Au₂Cu₃Sc₄ in #12; r²SCAN; hyperbolic spectral bandwidth Δ(ħω): 0.00 eV; average interband dielectric loss factor ε″ over the 800–2500 nm band: 33
NiLa₂Sb₂ in #194; r²SCAN+rVV10; avg. Bader charge (La): 1.56 e; avg. Bader charge (Ni): -0.50 e; avg. Bader charge (Sb): -1.31 e
lanthanum gallate in #221, p-type conduction; r²SCAN+SOC; S at carrier concentration 1e+18 cm⁻³ and T = 600 K: 912 μV K⁻¹; S at carrier concentration 1e+19 cm⁻³ and T = 600 K: 714 μV K⁻¹; S at carrier concentration 1e+20 cm⁻³ and T = 600 K: 515 μV K⁻¹; S at carrier concentration 1e+21 cm⁻³ and T = 600 K: 317 μV K⁻¹
strontium aluminum niobate in #225, uniaxial strain ε = +4.5% along [111]; PBEsol; elastic strain energy: 20.28 meV per atom; uniaxial stress σ (positive in tension): 12.15 GPa
Np2S3 in Pnma; r²SCAN; Np 6d contribution to N(E_F) in states per eV per Np atom: 0.015; Np 5f contribution to N(E_F) in states per eV per Np atom: 0.061; S 3p contribution to N(E_F) in states per eV per S atom: 0.010
magnesium aluminate in #31; r²SCAN; formation enthalpy: -3.11 eV per atom; vs measured: MgAl2O4 (spinel, Fd-3m): formation enthalpy -2288 kJ/mol, or -3.3877 eV/atom (298 K)
AgCs₂ICl₄ in #74; r²SCAN+rVV10; Cl 3p orbital occupancy per atom: 5.6; VBM-referenced center of mass of the occupied Cl 3p partial DOS: -2.36 eV
alpha-hafnium tetrafluoride, at 600 kelvin; r²SCAN; κ_lat: 3.0 W m-1 K-1; lattice thermal conductivity without isotope scattering: 3.0 W m-1 K-1; phonon thermal conductivity for a grain size of 100 nm: 2.7 W m-1 K-1; lattice thermal diffusivity: 0.92 mm²/s; C_V per unit volume: 3.31 MJ/(m³ K); heat-capacity-weighted anharmonic phonon linewidth as a percentage of frequency: 5.5
ScZrSi in P-62m; r²SCAN; average DOS within approximately ±0.4 eV of the Fermi level: 0.990 states/eV per atom
Sn₅InAu₄ in #71; r²SCAN; DOS at the Fermi level (SOC included): 0.35 per eV per atom
Pb₂BaSi₃O₉(110) in #15; r²SCAN (remark: perhaps lowered by a distortion); surface formation energy: 0.50 J m-2
a-Al₀.₇₈La₀.₂₂O₁.₅; r²SCAN+rVV10 (remark: a learned potential made the glass; this method failed its lab check; its conductivities tend to be low); Allen–Feldman thermal conductivity κ_AF at 300 K: 1.02 W m-1 K-1; thermal diffusivity D at T = 300 K: 0.448 mm²/s
In₇Pd₄Sr₃ in #12; r²SCAN; avg. Bader charge (Sr): 1.37 e; avg. Bader charge (Pd): -1.02 e; avg. Bader charge (In): 0.00 e
Cu₂Sc₂Ba₃O₅S₂ in #139, +1% (110) biaxial strain, out-of-plane dimension fixed; MACE-MPA-0 (machine-learned potential); elastic strain energy: 1.927 meV per atom; average in-plane stress (σ_xx + σ_yy)/2 (tensile > 0): 1.784 GPa
TiSnS₂Se₂ in #156; rVV10 (remark: doubtful: the gap is so narrow that the bands may be crossed or inverted); calculated energy gap: 0.10 eV
PtLa₂CaO₆ in #14, at 300 kelvin; r²SCAN; 50% thermal conductivity accumulation frequency: 50 cm-1; 90% thermal conductivity accumulation frequency: 138 cm-1
La₄SiAs₂ in #122; r²SCAN+rVV10; La 5d contribution to N(E_F) in states per eV per La atom: 1.44; La 4f contribution to N(E_F) in states per eV per La atom: 0.13; Si 3p contribution to N(E_F) in states per eV per Si atom: 0.22; As 4s contribution to N(E_F) in states per eV per As atom: 0.010; As 4p contribution to N(E_F) in states per eV per As atom: 0.14
AlCdSbS in #160; AMSET without the carriers' screening of phonons (r²SCAN's bands fitted to HSE06's, with spin-orbit coupling); μ_h (AMSET, 300 K): 183 cm²/(V s); p-type PF_max (AMSET, 300 K): 5.3 μW/(cm K²); p-type Seebeck coefficient S (10¹⁹ cm⁻³, 300 K, AMSET): 184 μV K⁻¹; dimensionless figure of merit at 300 K, optimized over hole concentration, for an assumed phonon thermal conductivity: 0.14; μ_h (AMSET, 300 K, second-best axis): 264 cm²/(V s); polar optical phonon scattering rate of holes in the pure crystal at 300 K: 32.5 per ps
α-cesium chloride in #221; HSEsol (remark: without LO-TO splitting); top zone-centre optical mode: 95 cm-1; vs measured: CsCl (Pm-3m): highest zone-centre phonon 101 cm⁻¹ (film, far-infrared transmission)
SnLa₂ in #139; r²SCAN; wavelength of the dip in R(λ): 510 nm; reflectivity at the dip wavelength: 53 %
palladium dioxide in #164; r²SCAN+rVV10; calculated energy band gap of an isolated layer: 1.78 eV; calculated minimum direct band gap of the monolayer: 2.20 eV
Ga₂Au₂Cu in #36; r²SCAN; reflectivity at 450 nm: 64 %; reflectivity at 550 nm: 65 %; reflectivity at 633 nm: 68 %; reflectivity at 650 nm: 68 %
Cu₅Ag₄Co in #156; EAM (force field); volume: 14.3 Å3/atom
TaSrNO₂ in #108, neutral missing N atom, 40-atom supercell, referenced to the pure elements; r²SCAN; defect formation enthalpy ΔH_f: 3.73 eV